crystal, space group, system, method, remark, result, expt.
antifluorite disodium oxide, -, pressurized to 2.5 GPa, DFT (PBEsol), -, bulk modulus K 60 GPa, Na2O (Fm-3m) at ambient pressure: bulk modulus = 55.6 GPa (synchrotron powder X-ray diffraction in a diamond anvil cell)
PbSb2O6-type strontium metaantimonate, "P-31m, No. 162", -, HSE06 hybrid DFT, -, calculated minimum direct energy gap 5.06 eV, -
LiCaFeSb2, P21/c, -, r2SCAN meta-GGA, -, formation energy per atom -0.56 eV/atom, -
Ar1 H2 Se4 Ti1, "Pmn2_1, No. 31", -, r2SCAN+D4, -, calculated band-gap energy 0.35 eV, -
Cd1 Ti2, "I4/mmm, No. 139", -, DFT (PBEsol), -, density 6.542 g/cm^3; average nearest-neighbor distance 2.799 Å; unit cell dimension a 2.820 Å; unit-cell edge length c 13.29 Å; mean bond length between the Cd site and its 8 nearest neighbours 2.950 Å, "a = 2.865, c = 13.42 Å (MoSi2 type)"
beta-magnesium molybdate, -, -, the RPA on formation and cohesion (on PBEsol's orbitals), -, RPA atomization energy per atom 5.25 eV/atom; RPA formation energy -2.35 eV/atom, "formation enthalpy = -1400 kJ/mol (298 K, Kubaschewski's thermochemical tables)"
PrCo4B3, P4/nbm, -, DFT (PBE), 4f moments left out, maximum local moment m_max 0.57 μB; magnetization 0.00 T; absolute value of the spin polarization at E_F 0.0 %; E(lowest non-FM order) − E(FM) -2 meV per magnetic atom, -
2H-tin(IV) sulfide, -, -1% (0001) biaxial strain, PBEsol+D3(BJ), -, m_e* 0.36 m_e, -
Cu1 S4 Ta2, "Pmc2_1, No. 26", -, r2SCAN+rVV10, -, volume 17.9 Å3/atom, -
Al5 Ga1 N6, "Cm, No. 8", "C_{N} center (site 1 of 6), 16.7% C substitution", PW91, -, calculated largest eigenvalue gap in the neighborhood of the Fermi level 2.376 eV; calculated ε(lowest unoccupied) − ε(highest occupied) 0.000 eV, -
Bi1 Li5 Se4, "Immm, No. 71", -, HSE06 hybrid DFT, -, calculated band-gap energy 1.99 eV, -
ordered Hf0.5Ti0.5SSe, "P2/m, No. 10", "2D slab, number of layers: 2", PBE+D3(BJ), -, cleavage energy E_cl 0.49 J m-2, -
TaSiC2, R3m, "B substituting for Si, 1 in 7", DFT (PBE), -, unit cell dimension a 3.195 Å, -
Ag1 Mo3, "Pm-3n, No. 223", -, MACE-MPA-0 (machine-learned potential), -, volume 16.0 Å3/atom, -
TiSi3C4, P-4m2, "+2% biaxial strain in the (001) plane, other dimensions held", r2SCAN meta-GGA, -, hole effective mass (harmonic mean over directions) 0.652 m_e; strain energy per atom 12.07 meV per atom; average of the two in-plane principal stresses (tension taken as positive) 8.947 GPa, -
As1 Cl5 Mg2 Mn2, "P-3m1, No. 164", -, r2SCAN+U+rVV10, -, volume 22.0 Å3/atom, -
cubic cadmium telluride, -, -, PBE+D3(BJ)+SOC, -, m_e* 0.05 m_e, electron mass = 0.11 m_e (density-of-states)
HAlO2, Cmc21, -, PBE+D3(BJ), -, static k value 7.7, -
Ca1 Cu1 P1, "P6_3/mmc, No. 194", -, HSE06 hybrid DFT, without LO-TO splitting, highest Γ-point phonon frequency 293 cm-1, -
vacancy-ordered double perovskite rubidium hexachlorostannate, -, -, HSE06@PBE, -, calculated minimum direct band gap 3.866 eV, "optical gap = 4.42 eV (powder, diffuse reflectance)"
Rb2LiCrBr6, P-3m1, -, r2SCAN+rVV10, -, calculated band-gap energy 2.21 eV, -
SnPtSe4, C2/m, "sheet, 2 layers", rev-vdW-DF2, -, surface IP 5.55 eV, -
zincblende zinc(II) selenide, "F-43m, No. 216", -2.4% [001] uniaxial strain, DFT (PBEsol), -, volume 22.2 Å3/atom, unstrained ZnSe (F-43m): volume = 22.76 Å³/atom (diffraction)
ordered Ge0.25Si0.75, "P3m1, No. 156", +1.6% (0001) biaxial strain, PET-OMat-S (machine-learned potential), -, volume 21.7 Å3/atom, -